First-principles data

With GGA-PBEsol, we obtain for the (001) surface of ScGdGe (I4/mmm) (film 15.5 angstroms in thickness) a surface formation energy of 0.89 J m⁻².
With GW (G₀W₀@r2SCAN), we obtain for ordered GeSe0.75S0.25 (Pmn21) a calculated smallest direct gap of 1.28 eV, a Z(VBM) of 0.76, a spectral weight of the quasiparticle peak at the CBM of 0.76, a calculated band gap with SOC of 1.20 eV and a calculated minimum direct band gap with spin-orbit coupling of 1.21 eV. In the lab, GeSe0.75S0.25 (alloy, Pnma) shows a band gap of 1.27 eV (nanostructure, diffuse reflectance).
Calculations on K2SnI6 (P21/c) with r²SCAN (remark: doubtful) yield a hole effective mass (harmonic mean over directions) of 2.393 m_0.
Calculations on ZrTe (Fm-3m) with GGA-PBEsol yield a calculated bandgap energy of 0.00 eV.
With r²SCAN, we obtain for Ba12Au6Al (Im-3) a Ba-site V_zz of -5.55 ×10²¹ V/m², a η of the EFG at Ba of 0.95, a magnitude of the Ba quadrupole coupling constant of 31.7 MHz, a highest nuclear quadrupole resonance frequency of barium of 18.1 MHz and an Al-site V_zz of 0.00 ×10²¹ V/m².
With r²SCAN, we obtain for Zn2K2RbF7 (I4/mmm) an average Bader volume of Rb of 21.3 Å^3, an average Bader volume of K of 19.1 Å^3, an average Bader volume of Zn of 8.4 Å^3 and an average Bader volume of F of 14.2 Å^3.
With HSE06 + SOC, we obtain for In0.75Al0.25P/In0.625Al0.1875Ga0.1875As0.1875P0.8125 on In0.75Al0.25P(001) a conduction band lineup (second layer measured from the first layer) of -0.110 eV, a valence band lineup (first layer measured from the second layer) of -0.150 eV, a calculated E_g(first layer) of 1.963 eV and a calculated E_g(second layer) of 1.702 eV.
With HSE, we obtain for W2Ti2N3 (I4/mmm) a calculated bandgap energy of 0.00 eV.
With r²SCAN, we obtain for Zn2Au4Y (I4/mmm) a R at λ = 450 nm of 53 %, a R at λ = 550 nm of 59 %, a R at λ = 633 nm of 63 % and a R at λ = 650 nm of 63 %.
Calculations on SrNH (strontium imide) (Pnma) with HSE yield a calculated smallest direct gap of 3.19 eV and a calculated band gap with SOC of 3.17 eV.
Calculations on L12 Pt3In (Pm-3m) (-1.6% uniaxial strain along [110]) with WC yield a mean density of states in a window of roughly ±0.2 eV centred on E_F of 0.758 states/eV per atom and an average Fermi velocity of 3.930 10⁵ m/s.
Calculations on InCo6Y12 (Im-3) with r²SCAN yield an electron population outside the atomic regions per formula unit of 1.35.